1. interface of AlAs1−xSbx (x = 0.9375) with InAs1−xSbx (x = 0.0625), pseudomorphic on GaSb(001): HSE06 + spin-orbit coupling CBO (InAs0.9375Sb0.0625 − AlAs0.0625Sb0.9375) -1.39 eV, VBO (AlAs0.0625Sb0.9375 − InAs0.9375Sb0.0625) 0.0990 eV, computed band gap Eg of AlAs0.0625Sb0.9375 1.50 eV, computed band gap Eg of InAs0.9375Sb0.0625 0.208 eV
2. ZrRh4Zn2Sn [P4/mmm]: r2SCAN Drude plasma energy ħΩ_p 3.28 eV, rms Fermi velocity ⟨v_F²⟩^(1/2) 5.69 ×10⁵ m/s, resistivity–mean free path product (ρλ) 28.0 ×10⁻¹⁶ Ω m², lowest plasma frequency ωp 3.11 eV, maximum plasma frequency 3.59 eV, resistivity–mean free path product along the best axis 19.6 ×10⁻¹⁶ Ω m²
3. Sn2GaY [#139]: r2SCAN CIELAB lightness L* 88, a* value -3, CIELAB b* (+ yellow, − blue) -1, CIE 1976 a,b chroma 3
4. SnSr2Te2S2 [#11]: r2SCAN+rVV10 ΔEf -1.42 eV per atom
5. RuRhBiO6 [#99]: r2SCAN+rVV10 crystallographic density Dx 7.41 g/cm³, E_hull (compound itself excluded from the hull) 217 meV/atom, cohesive energy (E_coh) 4.53 eV per atom, density of states at the Fermi energy 0.38 per eV per atom
6. BaPt2B2 [I4/mmm]: vdW-DF-cx mean atomic volume 17.2 Å³ per atom
7. WFeZn2O6 [#14]: r2SCAN+U principal component of the electric field gradient at the zinc site -4.77 ×10²¹ V/m², zinc electric field gradient (EFG) asymmetry parameter 0.38, modulus of the zinc nuclear quadrupole coupling e²Qq/h 14.1 MHz, highest ν_NQR(Zn) 4.10 MHz, principal component of the electric field gradient at the iron site 11.4 ×10²¹ V/m², iron electric field gradient (EFG) asymmetry parameter 0.43
8. Co2FeZn [P4/mmm]: r2SCAN magnetic moment 1.54 μB/atom
9. RhCaSr3 [#46]: r2SCAN Im ε_inter at ħω = 3 eV 4.9, Im ε_inter at ħω = 5 eV 1.7
10. HgMn5 [#12], double counting: fixed, bands: pbesol, kelvin: 600: PBEsol+DMFT at 600 K with a fixed double counting magnetic-ion character at the poorer band edge in DMFT, set to 0 if gapless or if a wide band determines the gap 0.00 %, site-averaged persistent magnetic moment μ_Mn in DMFT 3.53 μ_B
11. SnGaSe2 [#140]: r2SCAN+rVV10 N(EF) 0.30 per eV per atom
12. C16H12N2O5Pb [C2/c], (021) surface, ending in H (out of PbOH2) over H (out of CH), CH (out of C2H4), C (out of C2O), half a plane of C, CH, H, CO (out of C2O), CH3 (out of C2H4), C, CH, C (out of CH), C2N, PbOH (out of PbOH2) and N: r2SCAN+rVV10 Δz of surface H (positive away from the slab center) -0.03 Å
13. AlAsSiS [#156], -1% biaxial strain parallel to (0001): optB88-vdW electron effective mass 0.56 m_e
14. Ce4GePo3 [#139]: r2SCAN+rVV10 Drude plasma energy ħΩ_p 2.88 eV, rms Fermi velocity ⟨v_F²⟩^(1/2) 3.98 ×10⁵ m/s, resistivity–mean free path product (ρλ) 25.4 ×10⁻¹⁶ Ω m², lowest plasma frequency ωp 2.59 eV, maximum plasma frequency 3.01 eV, resistivity–mean free path product along the best axis 23.0 ×10⁻¹⁶ Ω m²
15. La2LiO3H [#71]: r2SCAN wavenumber of the lowest-lying optical phonon at the Brillouin zone centre (negative if imaginary) 94.47 1/cm
16. LaInSi2 [P-3m1]: HSE06 wavenumber of the lowest-lying optical phonon at the Brillouin zone centre (negative if imaginary) 61.02 1/cm
17. LiGeBiTe3 [P3m1]: GAM electron effective mass 0.35 m_e
18. Zr14HfSc [#38]: r2SCAN N(EF) 0.97 per eV per atom
19. PtAsO4 [#109]: r2SCAN nearest-neighbour As–O distance 1.88 Å, nearest-neighbour Pt–O distance 2.01 Å
20. Mg4Sb2O9 [#165], vacancy on the oxygen sublattice (V_{O}), 6f site at (0.29, 0, 0.25): DD-RSH-CAM (2+/+) defect level above the top of the valence band 4.21 eV, (2+/+) defect level below the bottom of the conduction band 2.45 eV, (+/0) defect level above the top of the valence band 4.46 eV, (+/0) defect level below the bottom of the conduction band 2.19 eV, (0/-) defect level above the top of the valence band 6.17 eV
21. Mg2SrRb3F9 [#164]: r2SCAN electron effective mass 0.49 m_e
22. GaPd2Ta [#123]: r2SCAN ρ(300 K) 17.6 micro-ohm cm
23. PtCuBi2O6 [#14], absolute temperature 600 K: r2SCAN frequency at which the normalised accumulated lattice thermal conductivity reaches 50% 42 1/cm, frequency at which the normalised accumulated lattice thermal conductivity reaches 90% 140 1/cm
24. Bi6O8S [#148]: PBEsol unit-cell parameter a 6.744 Å, lattice parameter c 20.00 Å, crystallographic density Dx 8.941 g/cm³, average nearest-neighbor distance 2.210 Å, average distance from Bi to its 5 nearest neighbors 2.349 Å
25. InAcO3 [#62]: r2SCAN mean In Bader volume 11.3 Å3, mean Ac Bader volume 21.1 Å3, mean O Bader volume 13.8 Å3
26. Ba2CoGa [R3m], +1% uniaxial strain along [11-20]: rev-vdW-DF2 (remark: doubtful) average vF 2.113 10⁵ m/s
27. KGaP4O12 [C2/m]: r2SCAN mean atomic volume 14.5 Å³ per atom [experiment: volume = 14.46 Å³/atom (diffraction)]
28. ZnCrN2 [I-42d]: r2SCAN Zn 3d orbital occupancy per atom 9.9, Zn 3d-band center vs. EF (occupied states) -7.03 eV, Cr 3d orbital occupancy per atom 4.3, Cr 3d-band center vs. EF (occupied states) -3.49 eV, N 2p orbital occupancy per atom 4.4, N 2p-band center vs. EF (occupied states) -4.35 eV
29. Eu4OCl6 [#186]: r2SCAN+rVV10 cV(298 K) 0.310 J/g·K
30. zinc hydroxyphosphate (Zn2(PO4)(OH)) [#2]: HSE06 computed direct gap Eg^dir 5.46 eV, computed fundamental gap including spin–orbit effects 5.38 eV
31. Ga3Pd4ScCa2 [#115]: r2SCAN Im ε_inter at ħω = 0.5 eV 77, Im ε_inter at ħω = 0.75 eV 58, Im ε_inter at ħω = 1 eV 39, Im ε_inter at ħω = 1.25 eV 29, Im ε_inter at ħω = 1.5 eV 24, Im ε_inter at ħω = 2 eV 13
32. ZnMgGeSeS3 [#1]: PBEsol ΔEf -0.74 eV per atom